When a rhombohedral KTbS2 (10-14)/cubic InP (110) stack is calculated with r2SCAN+rVV10, the work of separation is 0.651 J m⁻², the smallest cross-interface atomic separation is 2.61 Å and the interface dipole potential step ΔV is -1.47 eV.
When Zr2Ni3P3 (space group Pnma, no. 62) is calculated with r2SCAN meta-GGA (remark: metallic, and in good metals electrons carry most of the heat), the electronic thermal conductivity at 300 K from the Wiedemann–Franz law (PBEsol) is 9.4 W/m-K, the B/G ratio is 1.90, the speed of longitudinal sound waves is 6.82 km s⁻¹, the transverse sound velocity is 3.79 km s⁻¹, the average sound velocity is 4.23 km s⁻¹, the Debye temperature TD is 523 K and the minimum lattice contribution to the thermal conductivity is 1.4 W/m-K.
We ran r2SCAN+rVV10 on a cubic NdB6 (111)/cubic TiN (100) stack and found that its work of separation is 1.17 J m⁻², its smallest cross-interface atomic separation is 1.60 Å and its work function difference (NdB6 minus TiN) is 1.26 eV.
We ran HSE06 hybrid DFT on a neutral Ca vacancy in CaCO3 (space group P-1) (30-atom cell) and found that its calculated largest spacing between adjacent energy levels near the Fermi level is 5.831 eV, its calculated energy separation between the highest filled and lowest empty states is 0.279 eV, its M_tot per cell is 2 μB and its maximum site-projected spin moment is 0.316 μB.
We ran r2SCAN+rVV10 on Ga7Te10 (space group R32, no. 155) (300 K) and found that its wavenumber below which modes carry 50% of the heat in a polycrystal with 100 nm grains is 24 cm^-1 and its wavenumber below which modes carry 90% of the heat in a polycrystal with 100 nm grains is 69 cm^-1.
When a cubic ScSb (100)/monoclinic Bi2Se3O10 (11-1) stack is calculated with r2SCAN+rVV10, the smallest cross-interface atomic separation is 1.98 Å and the interface dipole potential step ΔV is -0.0185 eV.
We ran r2SCAN+U on Fe2P2O7 (space group P-1, no. 2) and found that its mean atomic volume is 11.2 Å³ per atom. In experiments on it, the volume is 11.12 Å³/atom (diffraction).
We ran HSE06 + SOC on hole-type charge carriers in SrCaGaGeN (space group P2_1/m, no. 11) and found that its S at carrier concentration 1e+18 cm⁻³ and T = 300 K is 404 μV K⁻¹, its S at carrier concentration 1e+19 cm⁻³ and T = 300 K is 215 μV K⁻¹ and its S at carrier concentration 1e+20 cm⁻³ and T = 300 K is 77 μV K⁻¹.
When CdP4 (space group P2_1/c, no. 14) is calculated with r2SCAN0, the calculated Eg is 1.76 eV. In experiments on it, the band gap is 0.91 eV.
When Ni2GaSe3 (space group Cc, no. 9) is calculated with r2SCAN meta-GGA, the distance between the nearest nickel and selenium atoms is 2.35 Å and the distance between the nearest gallium and selenium atoms is 2.41 Å.
We ran r2SCAN + SOC on electrons in the conduction band of ordered GeSe0.875S0.125 (space group P-1, no. 2) (remark: The undoped crystal's own electrons and holes change the coefficient by 10 μV/K or more up to 10¹⁸ per cm³ at 900 K, and the second set's often at heavier doping and lower temperature too. Those values hang on the gap, and on giving electrons and holes the same relaxation time. r2SCAN usually makes a gap too narrow. HSE06 gives these bands a gap of 1.39 eV) and found that its S at carrier concentration 1e+18 cm⁻³ and T = 900 K is -639 μV K⁻¹, its S at carrier concentration 1e+19 cm⁻³ and T = 900 K is -464 μV K⁻¹, its S at carrier concentration 1e+20 cm⁻³ and T = 900 K is -271 μV K⁻¹ and its S at carrier concentration 1e+21 cm⁻³ and T = 900 K is -96 μV K⁻¹.
We ran r2SCAN meta-GGA on KAgB2Cl8 (space group R-3, no. 148) and found that its average Bader volume per K atom is 22.3 Å³, its average Bader volume per Ag atom is 20.3 Å³, its average Bader volume per B atom is 2.5 Å³ and its average Bader volume per Cl atom is 29.0 Å³.
When a selenium atom occupying a sulfur lattice site (Se_S) (site 1 of 2) in Zn7S2Te5 (space group R3m, no. 160) (12.5% Se doping) is calculated with HSE06 hybrid DFT, the cell length a is 4.215 Å, the lattice constant c is 72.21 Å, the mean dopant-site bond length (CN = 4) is 2.551 Å and the relative variation of the volume per atom is 0.449 %.
When La2ZnIrO6 (space group R-3) is calculated with r2SCAN shifted to the HSE06 gap, the calculated absorption onset energy minus bandgap is 0.14 eV, the threshold energy for direct absorption of 10 per micrometer is 1.47 eV and the ideal solar cell efficiency for a 0.5 μm thick absorber with direct absorption only is 21.2 %.
When an orthorhombic Fe3Al2Si4 (010)/rhombohedral Sb (0001) stack is calculated with r2SCAN+rVV10, the work of separation is 1.59 J m⁻², the smallest cross-interface atomic separation is 2.42 Å and the work function difference (Fe3Al2Si4 minus Sb) is -0.303 eV.
When Sn3WO6 (space group C2/c, no. 15) is calculated with HSE06 hybrid DFT, the calculated Eg is 2.66 eV.
We ran DFT (PBEsol) on RbMgTlF4 (space group I4mm, no. 107) ((001) plane strained biaxially by +2.4%) and found that its E(ε) − E(0) is 5.141 meV/atom and its half-trace of the in-plane stress tensor (compression negative) is 2.009 GPa.
When a neutral C vacancy (next to 3 Ta and 3 W) in Ti2WTa2C5 (space group R3m) (40-atom cell, from the pure elements) is calculated with r2SCAN+SOC (remark: doubtful: it includes the strain energy of another functional's geometry), the formation enthalpy is -0.34 eV.
We ran r2SCAN+rVV10 on Cu2B3N3I2 (space group P321, no. 150) and found that its calculated Eg^dir is 2.34 eV.
We ran r2SCAN+rVV10 on Ag2ZnSnTe4 (space group I-4) (at 300 K) and found that its κ_lat (a axis) is 1.5 W/m-K, its lattice thermal conductivity along [010] is 1.5 W/m-K and its phonon thermal conductivity parallel to c is 1.4 W/m-K.
When FeCo4Al (space group C2/m) is calculated with r2SCAN meta-GGA, the electric field gradient Vzz at Fe is 1.33 ×10²¹ V/m², the quadrupole asymmetry parameter for iron is 0.54, the electric field gradient Vzz at Al is 0.60 ×10²¹ V/m², the quadrupole asymmetry parameter for aluminum is 0.26, the magnitude of CQ(Al) is 2.11 MHz and the highest-frequency Al NQR line is 0.625 MHz.
When electrons in the conduction band of ordered Hg0.5Zn0.5S (space group Pmn2_1, no. 31) is calculated with HSE06 + SOC, the S at carrier concentration 1e+18 cm⁻³ and T = 300 K is -250 μV K⁻¹, the S at carrier concentration 1e+19 cm⁻³ and T = 300 K is -92 μV K⁻¹ and the S at carrier concentration 1e+20 cm⁻³ and T = 300 K is -25 μV K⁻¹.
When ZnInAlTeSe3 (space group P1, no. 1) is calculated with r2SCAN+rVV10, the shear modulus is 21.8 GPa, the Young's modulus E is 55.5 GPa, the Poisson's ratio is 0.27, the calculated density is 5.05 g/cm^3, the bulk modulus −V(∂P/∂V) is 40.2 GPa and the universal anisotropic index is 1.2.
We ran r2SCAN+rVV10 on C4H2Cl2O3 (space group P-1, no. 2) and found that its energy separation ΔE to the next valence band is 0.00 eV.